DFT results

r2SCAN+rVV10 predicts that LiGa3I4 (space group I4/mmm) has a distance to the convex hull of 117 meV per atom, a crystal binding energy relative to isolated atoms of 2.59 eV per atom, a density ρ of 4.59 g cm⁻³ and an energy of formation including the spin-orbit interaction of -0.514 eV per atom.
r2SCAN+U+rVV10 gives K2Ag2NiCl6 (space group C2/m) a distance to the convex hull of 76 meV per atom and a density ρ of 3.05 g cm⁻³.
r2SCAN predicts that HfSiO4 (space group I41/amd) has a distance to the convex hull of 0.0 meV per atom, a crystal binding energy relative to isolated atoms of 7.18 eV per atom, a density ρ of 6.95 g cm⁻³ and an energy of formation including the spin-orbit interaction of -3.448 eV per atom. As measured, it has a density of 6.976 g/cm³ (hafnon, X-ray) and a formation enthalpy of -2050 kJ/mol, or -3.542 eV/atom (powder, 298 K, drop solution calorimetry).
r2SCAN+U predicts that Ba2MnRuO6 (space group C2/m) has a distance to the convex hull of 0.0 meV per atom and a density ρ of 6.56 g cm⁻³.
r2SCAN+rVV10 gives Cs4Y3ScSe8 (space group R-3m) a distance to the convex hull of 8 meV per atom, a crystal binding energy relative to isolated atoms of 4.62 eV per atom and a density ρ of 4.91 g cm⁻³.
r2SCAN gives CaRhIrO6 (space group P-31c) a distance to the convex hull of 38 meV per atom, a crystal binding energy relative to isolated atoms of 4.91 eV per atom, a density ρ of 6.24 g cm⁻³ and an energy of formation including the spin-orbit interaction of -1.398 eV per atom.
r2SCAN+rVV10 gives CsH6I3 (space group P-1) a distance to the convex hull of 42 meV per atom, a crystal binding energy relative to isolated atoms of 2.26 eV per atom, a density ρ of 3.24 g cm⁻³ and an energy of formation including the spin-orbit interaction of -0.335 eV per atom.
r2SCAN+rVV10 predicts that Rb5UTe5 (space group C2/m) has a distance to the convex hull of 101 meV per atom, a crystal binding energy relative to isolated atoms of 3.14 eV per atom, a density ρ of 4.27 g cm⁻³ and an energy of formation including the spin-orbit interaction of -1.090 eV per atom.
r2SCAN+U+rVV10 predicts that CoBr2·6H2O (space group C2/m) has a distance to the convex hull of 0.0 meV per atom and a density ρ of 2.57 g cm⁻³. In experiments on it, the density is 2460 kg/m³ (298 K).
r2SCAN+rVV10 gives PbZnIn2Br6 (space group R-3) a distance to the convex hull of 78 meV per atom, a crystal binding energy relative to isolated atoms of 2.74 eV per atom, a density ρ of 5.11 g cm⁻³ and an energy of formation including the spin-orbit interaction of -0.809 eV per atom.
r2SCAN+U predicts that KMnMo2O8 (space group P-1) has a distance to the convex hull of 1 meV per atom and a density ρ of 3.50 g cm⁻³.
r2SCAN+rVV10 gives RbIn2PuI6 (space group R3) a distance to the convex hull of 67 meV per atom, a crystal binding energy relative to isolated atoms of 2.92 eV per atom, a density ρ of 4.70 g cm⁻³ and an energy of formation including the spin-orbit interaction of -1.041 eV per atom.
r2SCAN+rVV10 gives Rb2TlCaBr5 (space group P4/mmm) a distance to the convex hull of 89 meV per atom, a crystal binding energy relative to isolated atoms of 3.32 eV per atom, a density ρ of 3.81 g cm⁻³ and an energy of formation including the spin-orbit interaction of -1.778 eV per atom.
r2SCAN predicts that KCuO2 (space group Cmcm) has a distance to the convex hull of 0.0 meV per atom, a crystal binding energy relative to isolated atoms of 3.77 eV per atom and a density ρ of 3.24 g cm⁻³.
r2SCAN predicts that Tm2Si2O7 (space group C2/m) (remark: 4f levels left out) has a distance to the convex hull of 0.0 meV per atom and a density ρ of 6.08 g cm⁻³. Experimentally, Tm2Si2O7 (C2/m) has a density of 5.91 g/cm³ (type C (monoclinic), powder, X-ray density).
r2SCAN+rVV10 predicts that Cs4HgCl6 (space group P4/mnc) has a distance to the convex hull of 14 meV per atom, a crystal binding energy relative to isolated atoms of 3.01 eV per atom, a density ρ of 4.11 g cm⁻³ and an energy of formation including the spin-orbit interaction of -1.946 eV per atom.